formula & method & unit-cell volume \\
\hline
Na4Sc2Si4O13 (Pna21, Z = 4, diffraction) & experiment & 1086 Å³, or 11.80 Å³ per atom \\
CdAs2 (tetragonal, I4122, 12 atoms per cell) & experiment & 295.8 Å³, or 24.65 Å³ per atom \\
C2H3 (P-1, 30 atoms per cell, 118 K, diffraction) & experiment & 242.9 Å³, or 8.10 Å³ per atom \\
NiS2 (pyrite type, Pa-3, 12 atoms per cell, synthesised in LiCl-KCl melt, X-ray powder diffraction) & experiment & 183.4 Å³, or 15.29 Å³ per atom \\
Cs2In6Ge3Te14 (P-3m1, Z = 1, 293 K, diffraction) & experiment & 927.1 Å³, or 37.08 Å³ per atom \\
YFe2Si2 (I4/mmm, Z = 2, powder) & experiment & 151.7 Å³, or 15.17 Å³ per atom \\
Lu4CdNi (F-43m, 96 atoms per cell, Guinier powder X-ray diffraction) & experiment & 2310 Å³, or 24.06 Å³ per atom \\
Ag (face-centered cubic, Fm-3m, 4 atoms per cell, 293 K, printed as angstrom, possibly old kX scale) & experiment & 67.79 Å³, or 16.95 Å³ per atom \\
KPHO3F (P21, Z = 8, diffraction) & experiment & 784.2 Å³, or 14.00 Å³ per atom \\
CuSe (klockmannite, approximately B18 type, P63/mmc, 12 atoms per cell, subcell; superstructure a'=12a) & experiment & 231.9 Å³, or 19.33 Å³ per atom \\
Ba2Cu3O4Cl2 (I4/mmm, 22 atoms per cell, single crystal, single-crystal X-ray diffraction) & experiment & 421.4 Å³, or 19.15 Å³ per atom \\
Yb2Co17 (hexagonal, P63/mmc, 38 atoms per cell) & experiment & 479.2 Å³, or 12.61 Å³ per atom \\
Na4(BeAlSi4O12)Cl (tugtupite, I-4, 46 atoms per cell) & experiment & 662.4 Å³, or 14.40 Å³ per atom \\
Dy2Zn17 (R-3m, hexagonal axes, Z = 3, diffraction structure determination) & experiment & 914.3 Å³, or 16.04 Å³ per atom \\
As2O3 (P21/c, Z = 4, diffraction) & experiment & 314.8 Å³, or 15.74 Å³ per atom \\
ZnS (R3m, hexagonal axes, Z = 15, single crystal, single-crystal X-ray diffraction) & experiment & 595.5 Å³, or 19.85 Å³ per atom \\
C12H22O6Zn (P-1, Z = 1, 100 K, diffraction) & experiment & 374.2 Å³, or 9.13 Å³ per atom \\
LaOs4P12 (Im-3, 34 atoms per cell, powder) & experiment & 528.4 Å³, or 15.54 Å³ per atom \\
LuPd2Sn (Fm-3m, 16 atoms per cell, powder X-ray diffraction) & experiment & 293.3 Å³, or 18.33 Å³ per atom \\
CsNbP2O8 (C2/m, 24 atoms per cell, diffraction) & experiment & 400.9 Å³, or 16.70 Å³ per atom \\
AlAs (F-43m, Z = 4, powder, Debye-Scherrer X-ray diffraction) & experiment & 181.4 Å³, or 22.68 Å³ per atom \\
KF (sodium chloride structure, Fm-3m, Z = 4, 298 K) & experiment & 151.4 Å³, or 18.93 Å³ per atom \\
CoIn2S4 (spinel, Fd-3m, 56 atoms per cell) & experiment & 1177 Å³, or 21.02 Å³ per atom \\
SnO (litharge type (B10), P4/nmm, 4 atoms per cell, 299 K) & experiment & 69.91 Å³, or 17.48 Å³ per atom \\
KScP2O7 (P21/c, 44 atoms per cell, 293 K, diffraction) & experiment & 622.7 Å³, or 14.15 Å³ per atom \\
ZnIn2S4 (polytype IIIa, R3m, hexagonal axes, 21 atoms per cell) & experiment & 481.5 Å³, or 22.93 Å³ per atom \\
BaAl2B2O7 (R32, hexagonal axes, 36 atoms per cell, single crystal) & experiment & 528.2 Å³, or 14.67 Å³ per atom \\
Rb3NdB6O12 (R32, hexagonal axes, 330 atoms per cell, 300 K, diffraction) & experiment & 4936 Å³, or 14.96 Å³ per atom \\
SrOs4As12 (filled skutterudite, Im-3, Z = 2, powder, x-ray diffraction) & experiment & 627.4 Å³, or 18.45 Å³ per atom \\
Ti (ω, hP2, P6/mmm, 3 atoms per cell, metastable, decompressed) & experiment & 52.11 Å³, or 17.37 Å³ per atom \\
Dy2S3 (Pnma, Z = 4, diffraction) & experiment & 427.5 Å³, or 21.38 Å³ per atom \\
YbMo6S8 (R-3, hexagonal axes, 45 atoms per cell, diffraction) & experiment & 826.1 Å³, or 18.36 Å³ per atom \\